DFT results

With LDA, we obtain for ScInAlN3 in P3m1, trigonal a wavenumber of the lowest-lying optical phonon at the Brillouin zone centre (negative if imaginary) of 134.5 cm⁻¹.
With PBEsol, we obtain for ScPd2Al in Fm-3m, cubic (on the lattice of ScPd2Sn) a wavenumber of the lowest-lying optical phonon at the Brillouin zone centre (negative if imaginary) of 68.46 cm⁻¹.
With SevenNet-0 (machine-learned potential), we obtain for HfZrCO in P4/mmm a wavenumber of the lowest-lying optical phonon at the Brillouin zone centre (negative if imaginary) of 114.5 cm⁻¹.
Calculations on gahnite (ZnAl2O4) with PBEsol yield a wavenumber of the lowest-lying optical phonon at the Brillouin zone centre (negative if imaginary) of 188.6 cm⁻¹, a directionally averaged lattice thermal conductivity κ_L at 300 K of 29.07 W m⁻¹ K⁻¹ and a mean phonon thermal conductivity κ_ph at 300 K, excluding phonon-isotope scattering of 29.89 W m⁻¹ K⁻¹. Measurements on it find a thermal conductivity of 27.3 W/(m K) (ceramic, 97.0% dense, xenon flash).
With MACE-MPA-0 (machine-learned potential), we obtain for NiRuCu2 in I4/mmm, tetragonal a wavenumber of the lowest-lying optical phonon at the Brillouin zone centre (negative if imaginary) of 146.6 cm⁻¹.
With PBEsol, we obtain for layered LiCoO2 in R-3m (-1.5% biaxial strain in the (0001) plane) a wavenumber of the lowest-lying optical phonon at the Brillouin zone centre (negative if imaginary) of 260.5 cm⁻¹, a directionally averaged lattice thermal conductivity κ_L at 300 K of 34.31 W m⁻¹ K⁻¹, a κ_ph(300 K) perpendicular to the c axis of 46.90 W m⁻¹ K⁻¹, a lattice thermal conductivity parallel to c (300 K) of 9.120 W m⁻¹ K⁻¹ and a mean phonon thermal conductivity κ_ph at 300 K, excluding phonon-isotope scattering of 35.07 W m⁻¹ K⁻¹. When unstrained LiCoO2 (R-3m) is measured, the thermal conductivity is 4 W/(m K) (polycrystal, 280 K, steady-state).
With PBEsol, we obtain for antifluorite Li2Se in Fm-3m, cubic a wavenumber of the lowest-lying optical phonon at the Brillouin zone centre (negative if imaginary) of 286.2 cm⁻¹, a directionally averaged lattice thermal conductivity κ_L at 300 K of 10.94 W m⁻¹ K⁻¹ and a mean phonon thermal conductivity κ_ph at 300 K, excluding phonon-isotope scattering of 11.94 W m⁻¹ K⁻¹.
With PBEsol, we obtain for CsCl-type MgAu (-2.4% uniaxial strain along [001]) a wavenumber of the lowest-lying optical phonon at the Brillouin zone centre (negative if imaginary) of 202.9 cm⁻¹, a phonon resistivity ρ_ph perpendicular to c at T = 300 K of 5.671 micro-ohm cm, a phonon-limited electrical resistivity ρ_c at 300 K of 5.713 micro-ohm cm, a λ_e-ph of 0.370 and an electron mean free path at 300 K of 16.57 nm.